[HSE] CsP (P212121): calculated E_gap = 1.51 eV
[r2SCAN+rVV10] vacancy-ordered double perovskite Rb2TeBr6 (Fm-3m): net magnetic moment μ = 0.00 μ_B/atom
[GGA-PBE] HfZrO4 (Cmmm), +1.5% biaxial strain in the (001) plane, other dimensions held (remark: doubtful): me* = 0.85 m_0
[SCAN] CdHgZnTe3 (P3m1): directionally averaged hole effective mass (harmonic mean) = 0.081 m_0
[r2SCAN+rVV10] LaMn2O5(OH) (Cm): maximum on-site magnetic moment = 2.40 μB, spontaneous magnetization = 0.00 T, energy advantage of parallel spin alignment over the best alternative arrangement = -40.5 meV per magnetic atom
[GGA-PBEsol] alpha-Sr: G_VRH = 6.50 GPa, E_Hill = 16.64 GPa, single-crystal elastic constant C11 = 15.87 GPa, single-crystal elastic constant C12 = 10.94 GPa, single-crystal elastic constant C44 = 12.15 GPa, polycrystalline Poisson's ratio ν (Hill average) = 0.280 [experiment: shear modulus 6.03 GPa (α (A1), 298 K), Young's modulus 15.7 GPa, C11 14.7 GPa (single crystal, 298 K), C12 9.9 GPa (single crystal, 298 K), C44 9.9 GPa (from measured phonon spectra), Poisson's ratio 0.28 (fcc, polycrystal, derived from measured elastic moduli)]
[r²SCAN] Ca4PdO6 (R-3c): mean atomic volume = 12.6 Å³/atom
[r²SCAN] Ba2MnRu3As4 (P4/nmm): maximum on-site magnetic moment = 3.93 μB, spontaneous magnetization = 0.00 T, abs((N_↑ − N_↓)/(N_↑ + N_↓)) at EF = 0.0 %, energy advantage of parallel spin alignment over the best alternative arrangement = -427 meV per magnetic atom